Computed values

formula & space group & system & lab value & functional & volume per atom [Å3/atom] \\
\hline
Zn₄NaAs₃ & R-3m, #166 & +1.6% strain applied along the [11-20] axis & unstrained Zn4NaAs3 (R-3m): volume 20.61 Å³/atom (200 K, diffraction) & r2SCAN & 20 \\
Ti3SiN2 & P63/mmc & - & - & PET-MAD-S 1.6 (machine-learned potential) & 11 \\
Au₃SrGe & P4/nmm, #129 & - & volume 21.52 Å³/atom (110 K, diffraction) & SevenNet-0 (machine-learned potential) & 23 \\
Ca₂GeSe₃ & P-3m1, #164 & - & - & WC & 24 \\
AlZr₂HfC₄ & Pmmm, #47 & - & - & LAK & 12 \\
AlW₂ & I4/mcm, #140 & - & - & r2SCAN & 15 \\
SnCuDy & P6₃mc, #186 & - & - & r2SCAN & 22 \\
Sn₂Zn₂SSe₂Te & Pmm2, #25 & - & - & HSE06 & 24 \\
PtZr₂Si₂Ge & Pmn2₁, #31 & - & - & r2SCAN & 17 \\
SnGa₂MgAs₄ & I-42m, #121 & - & - & r2SCAN+rVV10 & 25 \\
Al₃PdRu₂ & P4/mmm, #123 & - & - & r2SCAN & 14 \\
Ir₅Co₄ & Immm, #71 & - & - & r2SCAN & 13 \\
CoO₂H & R-3m, #166 & - & CoO2H (P63/mmc): volume 7.77 Å³/atom (diffraction) & r2SCAN+U & 8 \\
Sc₂Ca & P4/nmm, #129 & - & - & r2SCAN & 30 \\
CuPt-type GaInP₂ & - & - & - & r2SCAN & 23 \\
TiSiC2 & R3m & - & - & HSE06 & 12 \\
Ir₂Bi₂O₇ & Fd-3m, #227 & (111) biaxial strain, ε = +0.75% & - & r2SCAN-L & 13 \\
Mg₃PN₃ & P6₃/mmc, #194 & - & - & CAM-B3LYP & 13 \\
W₃Ta & P4/mmm, #123 & - & - & HSE06 & 16 \\
Pb₂O₃ & Pnma, #62 & - & Pb2O3 (P21/c): volume 15.28 Å³/atom (diffraction) & r2SCAN & 15 \\
A15 PdV₃ & - & - & volume 13.96 Å³/atom (diffraction) & PBEsol & 13 \\
LuNiPb & P63mc & at 2 GPa & - & r2SCAN & 20 \\
BiFe₂SbO₈ & Immm, #71 & +1.6% strain applied along the [100] axis & - & r2SCAN & 12 \\
HgF₂ & Pnma, #62 & +2% strain applied along the [100] axis & unstrained HgF2 (Fm-3m): volume 14.17 Å³/atom (diffraction) & PBEsol & 13 \\